Laboratory data

- H2Pb4CCl6O4 (P21/m, 34 atoms per cell, diffraction): unit cell volume (measured) 643.9 Å³, or 18.94 Å³ per atom
- PbWO4 (PbWO4-I, scheelite type, I41/a, Z = 4): unit cell volume (measured) 359.5 Å³, or 14.98 Å³ per atom
- Ca5B3O9F (Cm, 36 atoms per cell, diffraction): unit cell volume (measured) 453.4 Å³, or 12.59 Å³ per atom
- NdBO3 (P-1, Z = 4, 293 K, diffraction): unit cell volume (measured) 242 Å³, or 12.10 Å³ per atom
- C4H5AgN4S2 (P-1, 32 atoms per cell, 293 K, diffraction): unit cell volume (measured) 422.6 Å³, or 13.21 Å³ per atom
- NaTl (NaTl type (B32), Fd-3m, 16 atoms per cell): unit cell volume (measured) 419.9 Å³, or 26.24 Å³ per atom
- VRu (P4/mmm, Z = 1, diffraction): unit cell volume (measured) 27.09 Å³, or 13.55 Å³ per atom
- CuNCS (β, 2H, P63mc, Z = 2, single crystal, X-ray diffraction): unit cell volume (measured) 141.3 Å³, or 17.66 Å³ per atom
- Na4(AlSiO4)3Cl (sodalite, P-43n, Z = 2): unit cell volume (measured) 702.6 Å³, or 15.27 Å³ per atom
- AlRu (Pm-3m, 2 atoms per cell, diffraction): unit cell volume (measured) 26.77 Å³, or 13.39 Å³ per atom
- CuH16C6S2N8Cl2O2 (P21/c, 74 atoms per cell, 298 K, diffraction): unit cell volume (measured) 794.1 Å³, or 10.73 Å³ per atom
- KF (rock-salt, Fm-3m, 8 atoms per cell, 298 K): unit cell volume (measured) 153.1 Å³, or 19.14 Å³ per atom
- BaPd2As2 (high-temperature form, ThCr2Si2 type, I4/mmm, 10 atoms per cell): unit cell volume (measured) 207.6 Å³, or 20.76 Å³ per atom
- Y2C3 (I-43d, Z = 8): unit cell volume (measured) 558.3 Å³, or 13.96 Å³ per atom
- PdSbTe (P213, Z = 4): unit cell volume (measured) 278.8 Å³, or 23.24 Å³ per atom
- Si3N4 (β, P63/m, Z = 2): unit cell volume (measured) 146.4 Å³, or 10.46 Å³ per atom
- C4H3O4Cl (P21/c, Z = 4, 180 K, diffraction): unit cell volume (measured) 602.5 Å³, or 12.55 Å³ per atom
- LaZn5 (CaCu5 type, P6/mmm, Z = 1): unit cell volume (measured) 107.8 Å³, or 17.96 Å³ per atom
- CaMgB2O5 (P21/c, Z = 8, diffraction): unit cell volume (measured) 742.9 Å³, or 10.32 Å³ per atom
- C4H11I3N (P-1, Z = 2, 100 K, diffraction): unit cell volume (measured) 523.5 Å³, or 13.78 Å³ per atom
- CdPH8C6ClO3 (C2/c, 160 atoms per cell, diffraction): unit cell volume (measured) 1765 Å³, or 11.03 Å³ per atom
- Li2MgSn (Fm-3m, 16 atoms per cell): unit cell volume (measured) 309.5 Å³, or 19.34 Å³ per atom
- FeO (rock-salt, Fm-3m, Z = 4, Fe-deficient Fe1-xO): unit cell volume (measured) 81.41 Å³, or 10.18 Å³ per atom
- Pu3Pb (Pm-3m, 4 atoms per cell, diffraction): unit cell volume (measured) 106.3 Å³, or 26.57 Å³ per atom